As measured, unstrained YB2 (P6/mmm) has a volume of 11.98 Å³/atom (diffraction). Calculations on AlB2-type YB₂ (space group P6/mmm) (-1.2% biaxial strain in the (0001) plane) with PBEsol yield a volume of 11.6 Å³ per atom.
With r2SCAN, we obtain for K₃BN₂ (space group P2₁/c) a density of 2.23 g/cm³, an energy above competing phases of -54 meV/atom and a cohesive energy of 3.62 eV/atom.
Experimentally, unstrained BAs (cubic (zinc blende), F-43m) has a band gap of 1.82 eV (single crystal, 300 K, UV-visible absorption). With GW (G0W0 from LDA), we obtain for BAs (space group F-43m) (on the lattice of BP) a computed band gap of 1.73 eV.
With r2SCAN, we obtain for CuAu-type NiPt a volume of 13.1 Å³ per atom.
Calculations on ThSbAs (space group P4/nmm) with PBE yield a density of 8.89 g/cm³, an energy above competing phases of -14 meV/atom, a cohesive energy of 4.97 eV/atom and a states at Fermi level of 0.358 per eV per atom.
With PBEsol, we obtain for L1₁-ordered PtCu (+2% biaxial strain in the (0001) plane) (remark: without LO-TO splitting) a highest zone-center phonon of 248 cm⁻¹.
Calculations on langasite-type La₃Zn₃Ge₂SbO₁₄ with HSE06 yield a computed band gap of 4.84 eV.
Calculations on GaAs with 6% AlAs, doped with 10^20 cm⁻³ Be, grown at 900 °C with anion share 0.7 and 10^−1 bar of hydrogen, annealed at 400 °C with VASP (PBEsol) yield an acceptor level of 0.0224 eV.
Calculations on SrSb₂ (space group P2₁/m) with r2SCAN yield a magnetic moment of 0.00 μB per atom.
With PBEsol, we obtain for Ba₃PbSe₄ (space group Pm3̄m) (remark: doubtful: the cell and its end members may not have kept one structure) an energy of mixing from BaSe and PbSe in the Fm-3m structure of 21.28 meV/atom.
With PBE, we obtain for epsilon-FeSi a lowest optical phonon at the zone centre (negative if imaginary) of 209.3 cm⁻¹.
Calculations on SrCaGa8 (space group Cmmm) with PBE yield a formation energy of -0.38 eV per atom.
As measured, K3O(NO2) (I4cm) has a volume of 19.74 Å³/atom (diffraction). With r2SCAN, we obtain for K₃O(NO₂) (space group I4cm) a volume of 19.0 Å³ per atom.
With r2SCAN+rVV10, we obtain for La₄H₉ (space group P4/mmm) (wavelength: 633, thickness: 10) a least plasma energy over polarisations of 1.16 eV, a width of the clear window above the lowest plasmon of 0.00 eV, a reflectance at 633 nm of 31 %, a plasmonic quality −ε1/ε2 at 633 nm of 0.00, a lightness L* of 58 and a redness a* of 7.
With PET-OMAD-S (machine-learned potential), we obtain for LiNO₃ (space group R3̄c) a shear modulus (Hill average) of 31.67 GPa, a Young's modulus (Hill average) of 76.32 GPa, an elastic constant C11 of 109.9 GPa, an elastic constant C12 of 25.09 GPa, an elastic constant C13 of 13.31 GPa and an elastic constant C33 of 74.22 GPa.
With PBEsol, we obtain for WNbSi₄ (space group P4/mmm) a volume of 13.9 Å³ per atom.
Calculations on 75 nm grain size Cu–0.185% In with Σ5(310) CSL boundaries with our DFT code (PBE) with saddles yield an activation energy of the metal in the covered boundary of 1.07 eV, a solute left in the grains of 0.032 at%, a segregation energy of -0.846 eV and a log10 of the lifetime in hours of 4.09.
Experimentally, ZnIn2S4 (R3m) has a band gap of 2.86 eV (300 K, direct, allowed, optical). Calculations on rhombohedral ZnIn₂S₄ (space group R3m) with HSE06 yield a computed least direct gap of 1.02 eV.
With r2SCAN with independent particles and HSE06's gap, we obtain for Sb₄O₅ (space group Imm2) an electronic permittivity by independent particles of 4.67, a Abbe number of 10.7, a spread of the onset of absorption between polarisations of 0.07 eV, a limiting solar efficiency of a film 500 nm thick of 2.8 % and an absorption coefficient at 589 nm of 0.00 per μm.
With PBE, we obtain for Cs2Rb2Sn9 (space group Imm2) a volume of 45.4 Å³ per atom.
Calculations on TaO₂I (space group Cmcm) with r2SCAN+rVV10 yield a strongest infrared line of 492 cm⁻¹, a strength of the strongest infrared line of 2522 km/mol per formula unit, a strength per volume of all the infrared lines of 90.97 km/mol per Å³ and a highest vibration at Γ, without the longitudinal shift of 799 cm⁻¹.
With PBE, we obtain for ZrPt₃ (space group P6₃/mmc) a formation energy of -1.03 eV per atom.
With HSEsol, we obtain for SrAl₂ZrO₆ (space group I4̄2m) a computed smallest direct gap of 4.266 eV.
When BN (hexagonal (layered), P63/mmc) is measured, the smallest direct gap is 6.42 eV (film, 300 K, photocurrent excitation spectroscopy). With B3PW91, we obtain for BN (space group F-43m) (at 4 GPa) a computed smallest direct gap of 10.90 eV.
Calculations on Sc₂Zr₂C₃ (space group Cmmm) with r2SCAN+rVV10 yield a formation energy of -0.82 eV per atom.
Calculations on the (001) surface of alpha-PbO2-type GeO₂ (4.8 Å film) with PBE yield a surface ionization energy of 8.51 eV.
Calculations on A15 V₃Si (space group Pm3̄n) with PBE yield a magnetic moment of 0.00 μB per atom.
With r2SCAN, we obtain for K₂CuTaO₄ (space group P4/mmm) a formation energy of -2.23 eV per atom.
With r2SCAN, we obtain for Sr2ZrCl8 (space group P-1) a computed band gap of 3.69 eV.
When BiOF (E0_1 type, P4/nmm) is measured, the density is 9.1 g/cm³. Calculations on BiOF (space group Pnma) with r2SCAN+D4 yield a density of 9.39 g/cm³ and an energy above competing phases of 13 meV/atom.
Calculations on LiMnFeO4 (space group Cc) with r2SCAN+U yield a largest atomic moment of 3.93 μB, a magnetisation of 0.34 T and a lead of parallel spins over the best other order of -36 meV per magnetic atom.
Calculations on TiNiGe half-Heusler with LDA yield a bulk modulus of 173 GPa.